Calculated properties

formula, symmetry, system, theory, remark, result, measured
Y-Sc-Cu compound Y4ScCu5, P4/mmm, -, DFT-r2SCAN, -, ρλ figure of merit along the worst transport axis 19.1 ×10⁻¹⁶ Ω m², -
Sr9Te2Se, C2/m, -, DFT-PBEsol, -, lowest zone-centre optic mode frequency (negative when imaginary) 31.88 cm^-1, -
Ba6PS2I3, C2/m, -, DFT-HSE06, -, bandgap calculated with spin–orbit coupling (SOC) 0.00 eV, -
BiSc5Se4, Immm, -, DFT-r2SCAN, -, "lightness in the CIE L*a*b* color space 57; redness (a*) 5; CIELAB b* (+ yellow, − blue) -2; CIELAB chroma 5", -
sodium calcium ruthenium chloride (NaCaRuCl6), P-31c, -, r2SCAN+rVV10, -, magnetic moment 0.0 μB/atom, -
Ag2MgSiS4, I-4, Mg-site Ni, r2SCAN with HSE06 band edges, further charges may be stable, zero-phonon line for hole capture in charge state -1 2.01 eV; structural relaxation energy after a defect of charge -1 captures a hole 0.22 eV; mean energy of the phonons coupled to hole capture by a centre of charge -1 39 meV; lower limit on the Huang–Rhys factor for hole capture by a center of charge -1 5.7; classical activation barrier to radiationless hole capture at a centre of charge -1 3.55 eV; PL peak position for radiative hole capture by the -1 charge state 1.78 eV, -
Ga2GeO4F2, Pnma, -, DFT-r2SCAN, -, wavenumber of the highest-lying longitudinal polar phonon 856 cm^-1, -
Ni11Ir, P4/nmm, -, DFT-r2SCAN, -, modulus of rigidity 111 GPa; elastic modulus (E) 285 GPa, -
"largely disordered CuTi/a-HfSiO4 interface, with 4.5 O/nm² at the interface", -, -, r2SCAN with HSE06 band edges, a learned potential made the glass; doubtful, hole barrier height 4.621 eV, -
10H-ZnS, P63mc, -, DFT-HSE06, -, computed lowest direct band-gap energy E_dir 3.415 eV, "ZnS (β, F-43m): band gap = 3.6 eV (0 K)"
monoclinic ZrO2, P21/c, defect pair of Zr-site Sc and Zr-site Sc, DFT-r2SCAN, -, E(0/2−) - E_VBM 0.49 eV, -
gallium aluminum nitride (Ga3AlN4), R3m, -0.8% axial strain in the [11-20] direction, DFT-HSE06, -, computed lowest direct band-gap energy E_dir 3.436 eV; strain energy 0.696 meV/atom; axial stress under uniaxial loading (tensile positive) -2.515 GPa, "Ga3AlN4 (alloy, P63mc): band gap = 3.95 eV (film, 106 nm, 300 K, spectroscopic ellipsometry)"
Ta-Fe-Ga compound Ta2FeGa3, P63/mmc, -, DFT-r2SCAN, -, electronic DOS at the Fermi energy 0.29 per eV per atom, -
W-Cr-Rh-Ir compound WCrRhIr, Pmmm, -, DFT-r2SCAN, -, real relative permittivity (n² − k²) at 633 nm 1.1; Im(ε) at 633 nm 41, -
RaCrP2O7, P-1, -, r2SCAN+U, -, cell volume per atom 14 A^3/atom, -
zirconium copper silicide (Zr3Cu4Si4), Immm, -, DFT-r2SCAN, -, ρ_a(300 K) 51 μΩ·cm; electrical resistivity along the b axis at 300 K 36 μΩ·cm; electrical resistivity along the c axis at 300 K 58 μΩ·cm, -
"amorphous gallium-germanium-sulfur (15 at.% Ga, 8 at.% Ge and 77 at.% S)", -, -, a learned potential, -, mass density 2.485 g/cm^3; atom density 36.541 atoms/nm³; average coordination number 2.523, -
Rb2PoCl4, I4/mmm, -, r2SCAN+rVV10 shifted to the HSE06 gap, -, direct-transition absorption onset at α = 1 × 10⁴ cm⁻¹ 3.19 eV; computed excess of the optical onset over the energy gap 0.29 eV; direct-transition absorption onset at α = 10 × 10⁴ cm⁻¹ 5.08 eV; direct optical absorption coefficient α at λ = 589 nm 0.00 per μm; photovoltaic efficiency limit of a 0.5 μm film from direct optical transitions 2.2 %, -
Fm-3m Au(100) on Cmcm BaZnOS(010), -, -, r2SCAN+rVV10, -, shortest film–substrate distance 2.53 Å; interface dipole potential step ΔV 0.967 eV, -
C5H9NO2, P212121, -, r2SCAN+rVV10, -, ∂E_g/∂p 13.5 meV/GPa; computed bandgap volume deformation potential α_V -0.26 eV; computed derivative of the smallest direct gap with respect to ln V -0.77 eV; K 19.2 GPa, -
C28H16Cu2F8N2O10, P-1, -, r2SCAN+rVV10, -, m_e* at 2° from b 6.9 mₑ, -
strontium yttrium gallium oxide (Sr6Y2Ga4O15), C2, "missing O atom, 4c site (0.07, 0.64, 0.69), most favorable growth conditions for this defect", r2SCAN with HSE06 band edges, "further charges may be stable; From another starting structure this defect rearranged the whole cell, so a lower form exists, its energies are upper limits, and its levels may be wrong", defect formation energy at the valence band maximum (q = +1) -2.49 eV; defect formation energy at the valence band maximum (q = 0) 0.53 eV, -
scandium cobalt ruthenium germanide (ScCoRuGe), F-43m, -, DFT-r2SCAN, -, electronic DOS at the Fermi energy 0.099 per eV per atom, -
Sc-Cu-Ga compound Sc4Cu3Ga16, P4/mmm, -, DFT-r2SCAN, -, mean Bader charge on scandium atoms 1.46 e; mean Bader charge on copper atoms -0.36 e; mean Bader charge on gallium atoms -0.30 e, -
MnNi3Ga, Immm, -, DFT-r2SCAN, -, cell volume per atom 12 A^3/atom, -
Ca-Pt-Zn compound Ca3PtZn8, R-3m, -, DFT-r2SCAN, -, closest Zn–Zn contact distance 2.61 Å; shortest Pt–Zn distance 2.68 Å; shortest Ca–Zn distance 3.11 Å, -
In16Se7S16F, Pm, -, HSEsol, -, computed E_gap 2.3 eV, -
AlTi4N3(0001) [P63/mmc] on top of BiCuS2(001) [Pnma], -, -, r2SCAN+rVV10 with HSE06 band edges, this method failed a lab check: a barrier's change between two metals on one substrate, hole barrier height 1.14 eV, -
LaSnTe, I4/mmm, -, r2SCAN+rVV10, -, wavelength of the reflectance dip 550 nm; reflectance at the dip 29 %, -
potassium zinc arsenide (K4ZnAs2), R-3m, -, r2SCAN with spin–orbit coupling, "The undoped crystal's own electrons and holes change the coefficient by 10 μV/K or more up to 10¹⁸ per cm³ at 900 K, and the second set's often at heavier doping and lower temperature too. Those values hang on the gap, and on giving electrons and holes the same relaxation time. r2SCAN usually makes a gap too narrow. HSE06 gives these bands a gap of 1.41 eV", intrinsic carrier conc. (T = 900 K) 1.3e+17 cm^-3, -
Mg2TeS, P3m1, missing Te atom, r2SCAN+rVV10 with HSE06 band edges, further charges may be stable, E(2+/1+) - E_VBM 0.72 eV; E_CBM - E(2+/1+) 1.67 eV; E(1+/0) - E_VBM 0.99 eV; E_CBM - E(1+/0) 1.41 eV, -
TiSi2-type TiGe2, -, temp. 600 K, DFT-r2SCAN, -, median heat-carrier speed in the least thermally conductive direction 2.7 km s⁻¹; median lifetime of phonons carrying heat along the worst-conducting direction 8.5 ps, -